Calculated properties

[hybrid DFT (HSE06)] LuHgPb [P63/mmc] (remark: doubtful: the cell's symmetry or starting geometry may have kept it from a lower structure): average volume per atom = 25.7 A^3/atom
[PET-OMat-S (machine-learned potential)] Y₂N [P6₃mc]: average volume per atom = 21.0 A^3/atom
[r2SCAN+U+rVV10] VCs₂I₂Br₄ [I4/mmm]: average volume per atom = 35.8 A^3/atom
[SCAN] AlIr₂Sr₂Si [P4mm]: average volume per atom = 23.3 A^3/atom
[DFT-PBEsol] Pd₃W [I4/mmm], uniaxial [110] strain of +1%: average volume per atom = 14.6 A^3/atom
[DFT (r2SCAN)] PtNi₂Mg₈ [C2/m]: average volume per atom = 17.7 A^3/atom
[PET-OMAD-S+D3(BJ) (machine-learned potential)] HfS₃ [P2₁/m], uniaxial [100] strain of +3%: average volume per atom = 19.2 A^3/atom
[DFT (r2SCAN)] AlInSiS₄ [I222]: average volume per atom = 25.8 A^3/atom
[MACE-MPA-0 (machine-learned potential)] Al2B3As3Sb2 [Imm2], at 4 GPa (remark: doubtful: it relaxed to a cell whose proportions differ from the given one's by over 8%): average volume per atom = 18.2 A^3/atom
[r2SCAN+rVV10] C₄H₅F₂NO₂ [P2₁/c]: average volume per atom = 8.7 A^3/atom; vs observed: volume 9.49 Å³/atom (293 K, diffraction)
[r2SCAN+U] VP₄O₁₂ [P2₁]: average volume per atom = 14.5 A^3/atom
[HSE06+D3] type-II clathrate Na₃Si₁₇: average volume per atom = 19.2 A^3/atom
[DFT-PBEsol] Zn2SnGeAs4 [Aem2]: average volume per atom = 23.8 A^3/atom
[DFT-PBEsol] L10 PdFe [P4/mmm] (remark: not the ground state): average volume per atom = 13.1 A^3/atom
[OFR2] Ag2Ga2GeO6 [C2/m], at 6 GPa: average volume per atom = 11.9 A^3/atom
[DFT-PBEsol] PtCu2 [I41/amd]: average volume per atom = 12.6 A^3/atom